Simulation summary

Crystal; Space group; Case; Method; Remark; Result; experimental value
NaScSe2; I-42d, No. 122; -; r²SCAN; doubtful: it relaxed to a cell whose proportions differ from the given one's by over 8%; "softest optical mode frequency at q = 0 (negative if unstable) 57.35 cm⁻¹; ε∞ (isotropic average) 4.246; long-wavelength index of refraction (isotropic average) 2.061; optical birefringence (extraordinary minus ordinary) 0.009"; -
CdGaZn2; P4/mmm, No. 123; -; HSE06; -; softest optical mode frequency at q = 0 (negative if unstable) 44.80 cm⁻¹; -
As2B5Bi2Sb; R3m, No. 160; -1% isotropic strain within the (0001) plane; MACE-MPA-0 (machine-learned potential); -; softest optical mode frequency at q = 0 (negative if unstable) 41.75 cm⁻¹; -
KLiO4S; I-4, No. 82; keeping the LiAgSO4 lattice; PBEsol; -; "softest optical mode frequency at q = 0 (negative if unstable) -84.62 cm⁻¹; ε∞ (isotropic average) 2.235; long-wavelength index of refraction (isotropic average) 1.495; optical birefringence (extraordinary minus ordinary) -0.001"; "unstrained KLiO4S (II, P63): size of the birefringence 0.0006 (at 546.1 nm); unstrained KLiO4S (P63): refractive index 1.4762 (single crystal, at 486 nm, along c)"
As2Ga5P2Sb; R3m, No. 160; -; GFN1-xTB (tight binding); -; softest optical mode frequency at q = 0 (negative if unstable) 27.09 cm⁻¹; -
CuTa3W2; P4/mmm, No. 123; -; PBEsol; -; softest optical mode frequency at q = 0 (negative if unstable) 76.18 cm⁻¹; -
Al9Nb2Ta; Fmmm, No. 69; -; PBEsol; -; softest optical mode frequency at q = 0 (negative if unstable) 117.9 cm⁻¹; -
IK2O6Y; Fm-3m, No. 225; ε_biax = +3% in the (001) plane, all other strains zero; HSE06; -; softest optical mode frequency at q = 0 (negative if unstable) 117.8 cm⁻¹; -
Hg2Te2Se3S; Cm; +1.5% biaxial strain in the (001) plane; PET-OMat-S+D3(BJ) (machine-learned potential); -; softest optical mode frequency at q = 0 (negative if unstable) 23.92 cm⁻¹; -
Fe4GaSc5; P4/mmm, No. 123; -; PET-OMat-S (machine-learned potential); -; softest optical mode frequency at q = 0 (negative if unstable) 48.73 cm⁻¹; -
CdGeP2 chalcopyrite; -; ε_biax = +1% in the (001) plane, all other strains zero; PET-OMat-S (machine-learned potential); -; softest optical mode frequency at q = 0 (negative if unstable) 63.03 cm⁻¹; -
CuO3Se; P-1, No. 2; at a pressure of 2 GPa; r²SCAN+D3(BJ); not the ground state; softest optical mode frequency at q = 0 (negative if unstable) 97.56 cm⁻¹; -
SbTaZn2; I-4m2, No. 119; -; MACE-MPA-0 (machine-learned potential); -; softest optical mode frequency at q = 0 (negative if unstable) 89.08 cm⁻¹; -
B2LaMo2N; I4/mmm, No. 139; -; PBEsol; -; softest optical mode frequency at q = 0 (negative if unstable) 122.4 cm⁻¹; -
GaN5Sc2Y2; Immm, No. 71; -; PET-OMAD-S (machine-learned potential); -; softest optical mode frequency at q = 0 (negative if unstable) -168.9 cm⁻¹; -
SiV5; Cmmm, No. 65; -; PET-OMAD-S (machine-learned potential); -; softest optical mode frequency at q = 0 (negative if unstable) 159.6 cm⁻¹; -
scheelite-type CaO4W; -; +3% [001] uniaxial strain, lateral dimensions fixed; r²SCAN; -; softest optical mode frequency at q = 0 (negative if unstable) 80.19 cm⁻¹; -
CdSiP2; I-42d; -; r²SCAN; -; "softest optical mode frequency at q = 0 (negative if unstable) 69.69 cm⁻¹; κl,avg (300 K) 13.37 W m⁻¹ K⁻¹; phonon thermal conductivity perpendicular to the c-axis at 300 K 13.69 W m⁻¹ K⁻¹; κL along the c axis at 300 K 12.74 W m⁻¹ K⁻¹; average lattice thermal conductivity of the isotopically pure crystal at 300 K 13.79 W m⁻¹ K⁻¹"; thermal conductivity 13.6 W/(m K) (295 K)
AlCu2Mg2; Immm, No. 71; -; MACE-MPA-0 (machine-learned potential); -; softest optical mode frequency at q = 0 (negative if unstable) 89.66 cm⁻¹; -
O3ZnZr; R-3, No. 148; -; PBEsol; -; "softest optical mode frequency at q = 0 (negative if unstable) 122.4 cm⁻¹; ε∞ (isotropic average) 4.992; long-wavelength index of refraction (isotropic average) 2.234; optical birefringence (extraordinary minus ordinary) -0.155"; -
AsPtZn; F-43m, No. 216; -; PET-OMat-S (machine-learned potential); -; softest optical mode frequency at q = 0 (negative if unstable) 130.3 cm⁻¹; -
AsCaLi; P-6m2, No. 187; -; LDA; -; softest optical mode frequency at q = 0 (negative if unstable) 107.2 cm⁻¹; -
AgCl4Li3; R3m, No. 160; -; PET-MAD-S 1.6+D3(BJ) (machine-learned potential); -; softest optical mode frequency at q = 0 (negative if unstable) 20.24 cm⁻¹; -
CdNaRbTe2; I-4m2, No. 119; -; PBEsol; -; softest optical mode frequency at q = 0 (negative if unstable) 45.45 cm⁻¹; -
GeO3Zn; R-3, No. 148; keeping the ZnHfO3 lattice; r²SCAN; -; "softest optical mode frequency at q = 0 (negative if unstable) 49.07 cm⁻¹; ε∞ (isotropic average) 4.588; long-wavelength index of refraction (isotropic average) 2.142"; -
AuGeY; P6_3mc, No. 186; -; MACE-MPA-0 (machine-learned potential); -; softest optical mode frequency at q = 0 (negative if unstable) 74.53 cm⁻¹; -
BrCs2I4OTa; I4mm, No. 107; -; SevenNet-l3i5 (machine-learned potential); -; softest optical mode frequency at q = 0 (negative if unstable) -26.79 cm⁻¹; -
I4MgRb2; I4/mmm, No. 139; keeping the Cs2MgI4 lattice; r²SCAN; -; "softest optical mode frequency at q = 0 (negative if unstable) 25.38 cm⁻¹; ε∞ (isotropic average) 3.012; long-wavelength index of refraction (isotropic average) 1.736; optical birefringence (extraordinary minus ordinary) -0.037"; -
Cu2HgSSe3Si; Cm, No. 8; -; PBEsol; -; softest optical mode frequency at q = 0 (negative if unstable) 34.24 cm⁻¹; -
AgCoHf4; P4/mmm, No. 123; -; PBEsol; -; softest optical mode frequency at q = 0 (negative if unstable) 51.72 cm⁻¹; -
HfSi2Ta2Zr; I4mm, No. 107; -; HSE06; -; softest optical mode frequency at q = 0 (negative if unstable) 112.7 cm⁻¹; -
AgCuRb2Se4Zn2; C2/m, No. 12; uniaxially strained by -2.4% along [100]; r²SCAN+D3(BJ)-ATM; -; "softest optical mode frequency at q = 0 (negative if unstable) 20.75 cm⁻¹; ε∞ (isotropic average) 5.154; long-wavelength index of refraction (isotropic average) 2.270"; -